CaSc(BO3)2 in R-3 by r2SCAN meta-GGA → mean-field transition temperature TMF 153 K, Weiss temperature 153 K, bandwidth of spin-wave excitations 705 meV
Sr2ZnMoO6 in Fm-3m by GW (G₀W₀@r²SCAN) → calculated bandgap 3.7 eV; vs lab value: Sr2ZnMoO6 (I4/m): band gap 2.7 eV (powder, diffuse reflectance)
AlSb(110) [F-43m] on a CaMg2N2(0001) [P-3m1] substrate by r²SCAN+rVV10 → work per unit area to separate the interface into two free surfaces 0.841 J/m^2, smallest cross-interface atomic separation 1.86 Å, interface dipole 1.69 eV
AlAs/GaAs interface on a (001) Al0.625Ga0.375As substrate by HSE06+SOC → Ec(GaAs) - Ec(AlAs) -0.104 eV, Ev(AlAs) - Ev(GaAs) -0.598 eV, calculated bandgap of AlAs 1.98 eV, calculated bandgap of GaAs 1.28 eV; vs lab value: the interface of AlAs with GaAs: valence band offset 0.55 eV (GaAs's edge is the higher); the interface of GaAs with AlAs: conduction band offset 0.29 eV (AlAs's edge is the higher, 300 K)
Y2Ni3AuGe4 in P-4m2 by r2SCAN meta-GGA → density of states at the Fermi energy including spin-orbit interaction 0.43 per eV per atom
cubic zinc indium sulfide, temperature: 900, bands: hse06, carriers: holes, doping: 19 by strained cells' stresses (r²SCAN) → longitudinal (P-wave) modulus fed into AMSET 123 GPa
AuRuF6 in C2/m by r²SCAN+rVV10 → valence-band separation Ev1 − Ev2 within the VBM spin channel 0.26 eV
NiFe2(PO4)3 in R-3c by r²SCAN+U → vibrational free energy at 50 K 86 meV atom⁻¹, vibrational free energy at 100 K 84 meV atom⁻¹, vibrational free energy at 200 K 76 meV atom⁻¹, vibrational free energy at 298 K 62 meV atom⁻¹, vibrational free energy at 600 K -14 meV atom⁻¹, vibrational free energy at 1000 K -167 meV atom⁻¹
TaMn2Pd8 in C2/m by r2SCAN meta-GGA → calculated bandgap 0.0 eV
zirconium triselenide in Cmcm by r²SCAN+rVV10 and r²SCAN → αe 0.457, e⁻ polaron binding energy 13 meV, electron effective mass including polaronic renormalisation 0.39 m_0, average ħω_LO 27 meV
Nd2Re3Si5 in P4/mnc by r2SCAN meta-GGA → bulk modulus B0 164 GPa
Ta2MnCo3 in R-3m, (20-25) face by r2SCAN meta-GGA → surface energy per unit area 2.8 J/m^2
gallium selenide in C2/m, S_Se defect, Wyckoff 4i, x = 0.34, y = 0, z = 0.32, growth conditions giving the defect its lowest formation energy by r²SCAN+rVV10 with HSE06 band edges → charge-state 0 formation energy (EF at the VB maximum) 0.09 eV, charge-state -1 formation energy (EF at the VB maximum) 2.88 eV, charge-state -2 formation energy (EF at the VB maximum) 4.90 eV
Hf4Mn2In5 in P2/m by r2SCAN meta-GGA → ρλ product along the least favorable axis 39.1 ×10⁻¹⁶ Ω m², charge-current spin polarization Pj 11 %
In3AlO6 in R3, carriers: holes by full matrix elements in PBEsol, on HSE06's bands → hole mobility μh (full matrix elements) 6.1 cm² V⁻¹ s⁻¹
Mn4(SeO3)3(TeO3) in Pm, (001) face by r²SCAN+U → surface energy per unit area 0.3 J/m^2